Formula  Symmetry  Functional  Bulk modulus B0 [GPa]  measured
C₁₁H₁₆O₃  C222₁  r2SCAN+rVV10  14  -
MgHgZnSe3  Pmm2  DFT (PBEsol)  54  -
O1 Si3 Ti5  P6₃/mcm  r2SCAN meta-GGA  173  -
Ga2 Mg4 Y1  P4₂/mnm  r2SCAN meta-GGA  54  -
ordered Ta₀.₅Nb₀.₅Ir  P4/mmm  r2SCAN meta-GGA  284  -
C₁₂H₂₂Co₅O₁₄  P-1  r2SCAN+rVV10  29  -
Ga4 Mn2 Sc1  I4/mmm  DFT (PBEsol)  118  -
hexagonal ZnS  -  r2SCAN meta-GGA  78  bulk modulus 76 GPa (single crystal)
Ca2 La1 Lu1  P4mm  HSE06 hybrid DFT  23  -
I6 Li3 Lu1  C2  r2SCAN meta-GGA  12  -
Ga4 O8 V1  C2/m  r2SCAN+U  175  -
Mg6 Sr1 Y1  Amm2  r2SCAN meta-GGA  34  -
P1 Pt1 Se2 Y4  P2/m  r2SCAN meta-GGA  78  -
Ca₃Cr₂Si₃O₁₂ garnet  -  vdW-DF2  140  bulk modulus 164.2 GPa (polycrystal, 300 K, X-ray compression)
Al4 La1 Y5  P4/mmm  r2SCAN meta-GGA  51  -
ordered In₀.₆₂₅Ga₀.₃₇₅Sb  I-4m2  PET-OMat-S (machine-learned potential)  38  -